Calculated properties

Mg16CoAl12 [Cm, #8] / r²SCAN / cell volume per atom: 19.2 A^3/atom
CoPd2Ni [R3m, #160] / PBEsol / cell volume per atom: 12.7 A^3/atom
Mn5AgGe4 [Amm2, #38] / r²SCAN / cell volume per atom: 16.6 A^3/atom
KBiZn4O7 [P6_3mc, #186] / r²SCAN / cell volume per atom: 13.2 A^3/atom
KMnAmWO6 [P2_1, #4] / r2SCAN+U / cell volume per atom: 12.8 A^3/atom
perovskite RbUO3 / r2SCAN+U / cell volume per atom: 16.3 A^3/atom; vs experiment: volume 16.15 Å³/atom (diffraction)
BaSr2NiO4 [C2/c, #15], at 5 GPa / MACE-MPA-0+D3(BJ) (machine-learned potential) / cell volume per atom: 15.8 A^3/atom
K3Si(NO3)F6 [P6_3/mmc, #194] / r²SCAN / cell volume per atom: 13.8 A^3/atom
Ir2Si3Te3 [R-3, #148] / r2SCAN+D4 / cell volume per atom: 21.5 A^3/atom
TlGaCr2O8 [P-3m1, #164] / r²SCAN / cell volume per atom: 15.6 A^3/atom
Sr3Ni2Ge3 [Cmcm, #63] / r²SCAN / cell volume per atom: 23.1 A^3/atom
Ce3AmV4O16 [P-4m2, #115] / r2SCAN+U / cell volume per atom: 14.7 A^3/atom
In2SbAsS6Se2 [P1] / HSE06 / cell volume per atom: 29.3 A^3/atom
ScB2C2 [I4/mcm, #140] / r²SCAN / cell volume per atom: 9.1 A^3/atom
Au2SnSb [Fd-3m, #227] / PBEsol / cell volume per atom: 22.5 A^3/atom
Co3Sn2 [P4/mmm] / MACE-MPA-0 (machine-learned potential) / cell volume per atom: 14.4 A^3/atom
CO2 (carbon dioxide) [Pa-3, #205] / rev-vdW-DF2 / cell volume per atom: 14.2 A^3/atom; vs experiment: volume 14.82 Å³/atom (150 K, diffraction)
SrPtCuGa2 [P4/nmm, #129] / PBEsol / cell volume per atom: 19.0 A^3/atom
Sc2Pd [Pnma, #62] / r²SCAN / cell volume per atom: 20.5 A^3/atom
Na2CoPt2O6 [C2/m, #12] / r2SCAN+U / cell volume per atom: 12.0 A^3/atom
MgTiO3 [P4mm] / PBEsol / cell volume per atom: 12.2 A^3/atom; vs experiment: MgTiO3 (R-3): volume 10.25 Å³/atom (diffraction)
Hf3Si3N8 [C2, #5] / PBEsol / cell volume per atom: 11.5 A^3/atom
CuPd4O5 [Cccm, #66] / r2SCAN+U / cell volume per atom: 12.1 A^3/atom
PbNpZrO6 [P-31c, #163] / r²SCAN / cell volume per atom: 15.8 A^3/atom